Simulation summary

With GW (G0W0@r2SCAN), we obtain for ordered Hg₀.₂₅Cd₀.₇₅S in Pmn2₁ a theoretical direct band gap of 1.90 eV, a Z factor at the valence band edge of 0.76, a Z(CBM) of 0.80, a theoretical band gap in the presence of spin-orbit coupling of 1.90 eV and a theoretical SOC-corrected minimum direct gap of 1.90 eV. With HSE06, we obtain for Na4Ni7(PO4)6 in Cm a theoretical direct band gap of 4.78 eV. Calculations on AgCl₆Ir in C2 with HSE06 yield a theoretical direct band gap of 0.93 eV. With HSE06, we obtain for IrLuO₆Ra₂ in Fm3̄m a theoretical direct band gap of 1.13 eV. With revPBE, we obtain for Mg7Si4O14(OH)2 in C2 a theoretical direct band gap of 4.23 eV. Calculations on K2CaCdSb2 in P-4m2 with HSE06 yield a theoretical direct band gap of 1.37 eV, a theoretical band gap in the presence of spin-orbit coupling of 1.19 eV and a theoretical SOC-corrected minimum direct gap of 1.19 eV. Calculations on AgCo₂F₈Mg in Amm2 with HSE06 yield a theoretical direct band gap of 0.88 eV. Calculations on F₆ScSnTl in P3 with HSE06 yield a theoretical direct band gap of 5.78 eV, a theoretical band gap in the presence of spin-orbit coupling of 5.48 eV and a theoretical SOC-corrected minimum direct gap of 5.61 eV. With PBE, we obtain for Bi₄Pb₇Se₁₃ in C2/m a theoretical direct band gap of 0.63 eV. In experiments on it, the optical gap is 0.23 eV (at an unstated temperature, by diffuse reflectance). With r2SCAN+U, we obtain for triclinic perovskite BiNiO₃ a theoretical direct band gap of 1.09 eV and a theoretical band gap in the presence of spin-orbit coupling of 0.90 eV. In the lab, it shows a band gap of 1.1 eV (triclinic distorted perovskite, powder, soft X-ray emission and absorption). With HSE06, we obtain for ordered Cs₀.₅Rb₀.₅Pb in I4₁/acd a theoretical direct band gap of 0.78 eV and a theoretical band gap in the presence of spin-orbit coupling of 0.76 eV. Calculations on Cl₁₈HLi₆Zr₆ in P1 with HSE06 yield a theoretical direct band gap of 1.06 eV.